First-principles data

SevenNet-l3i5 (machine-learned potential) predicts that Pt3Ni3Mo2 [R-3m] (SL with (m, n) = (1, 1)) has a volume of 14.0 Å³ per atom.
r²SCAN gives CsTiO(AsO4) [Pna21] a volume of 15.5 Å³ per atom. Experimentally, it has a volume of 15.47 Å³/atom (297 K, diffraction).
PBEsol predicts that Ni3PtFe3Mn [Imm2] (+1% equibiaxial strain in (001)) has a volume of 11.6 Å³ per atom.
r2SCAN+SOC gives InIr2Ti [I4/mmm] a volume of 15.7 Å³ per atom.
r2SCAN+SOC predicts that HfSc2Au [P4/mmm] has a volume of 21.2 Å³ per atom.
MACE-MPA-0 (machine-learned potential) predicts that ZnPb3S3Se [P3m1] has a volume of 31.7 Å³ per atom.
r2SCAN+rVV10 gives CsPr2Ag3Te5 [Cmcm] a volume of 32.2 Å³ per atom. In the lab, it shows a volume of 32.10 Å³/atom (293 K, diffraction).
r2SCAN+U gives CoRh3O6 [C2] a volume of 10.4 Å³ per atom.
PBEsol predicts that Al2NiTi [P4/mmm] has a volume of 13.7 Å³ per atom.
r²SCAN predicts that GdOHSe [P21/m] has a volume of 17.4 Å³ per atom.
r2SCAN+D4 gives AsTeSe4 [C2/m] a volume of 25.2 Å³ per atom.
PBEsol gives titanite-type CaGe2O5 [C2/c] a volume of 11.4 Å³ per atom. Experimentally, CaGe2O5 (P1) has a volume of 11.28 Å³/atom (diffraction).
r2SCAN+D3(BJ) predicts that Sb7PS12 [Pm] has a volume of 24.0 Å³ per atom.
r2SCAN+rVV10 predicts that CsC5 [C2/m] has a volume of 13.2 Å³ per atom.
PET-OMAD-S (machine-learned potential) gives PdRu [P-3m1] (2 + 2 superlattice) a volume of 13.9 Å³ per atom.
r²SCAN predicts that Al8Mn4Lu [I4/mmm] has a volume of 15.2 Å³ per atom.
r²SCAN predicts that Cu2HfSc3 [P4/mmm] has a volume of 19.0 Å³ per atom.
PBEsol gives HfZrTi2Pd2 [I4/mmm] (I4/mmm order with 100% unlike pairs) a volume of 17.3 Å³ per atom.
r2SCAN+U gives Fe2LaBaO6 [Fm-3m] a volume of 12.2 Å³ per atom.
GFN1-xTB (tight binding) gives Ge3Si [P-4m2] a volume of 23.7 Å³ per atom.
r²SCAN gives InMg16Sr2 [R3m] a volume of 25.6 Å³ per atom.
r2SCAN+rVV10 gives C9H11BBrF4FeO2Sb [P-1] a volume of 11.3 Å³ per atom.
r²SCAN predicts that MoZn2SiN4 [P63/mmc] has a volume of 9.8 Å³ per atom.
r²SCAN predicts that Zn2PtHf [Cmcm] has a volume of 16.2 Å³ per atom.
r2SCAN+rVV10 predicts that Au2AgK3Cl9 [P-3m1] has a volume of 25.6 Å³ per atom.
PBEsol predicts that Na5H4F [R-3m] (-1% equibiaxial strain in (0001)) has a volume of 13.2 Å³ per atom.
r²SCAN predicts that K2LuInO4 [P2/m] has a volume of 14.9 Å³ per atom.
r2SCAN+rVV10 predicts that Ag2CeFr2Te4 [C2/m] has a volume of 36.1 Å³ per atom.
r2SCAN+rVV10 predicts that C3H6NNaO4 [P21/c] has a volume of 8.5 Å³ per atom. Experimentally, it has a volume of 9.08 Å³/atom (293 K, diffraction).
HSE06 gives In5NAs4 [R3m] a volume of 25.7 Å³ per atom.
PBEsol predicts that Ga2In2PAs3 [R3m] (+3% equibiaxial strain in (10-10)) has a volume of 25.7 Å³ per atom.
r²SCAN gives MgPd8Te2 [C2/m] a volume of 16.9 Å³ per atom.